When powellite (CaMoO$_{4}$) ((100) in-plane biaxial strain of -0.8%) is calculated with HSEsol, the calculated energy band gap is 4.96 eV. Measurements on unstrained CaMoO4 (I41/a) find a band gap of 4.76 eV (single crystal, optical absorption edge).
We ran r2SCAN+rVV10 on chalcopyrite AgGaTe$_{2}$(101) deposited on tetragonal CdSnAs$_{2}$(101), lattice match 2 and found that its ideal work of separation is 0.65 J/m², its d$_{min}$ across the interface is 2.41 Å and its dipole-induced energy shift at the interface is -0.10 eV.
We ran r2SCAN meta-GGA on ScFe2Al4 (I4/mmm) and found that its V$_{zz}$(Sc) is 1.34 ×10²¹ V/m², its electric field gradient asymmetry η at the scandium nucleus is 0.14, its Sc quadrupolar coupling constant C$_{Q}$ (absolute value) is 7.12 MHz, its position of the highest-frequency peak in the scandium NQR spectrum is 1.52 MHz, its V$_{zz}$(Fe) is -5.10 ×10²¹ V/m² and its electric field gradient asymmetry η at the iron nucleus is 0.41.
When a neutral ruthenium antisite on the tantalum site in Ta$_{2}$W$_{2}$Ru (I4/mmm, #139) (25-atom supercell, referenced to the pure elements) is calculated with DFT-LDA (remark: doubtful: it includes the strain energy of another functional's geometry), the formation energy is 1.35 eV.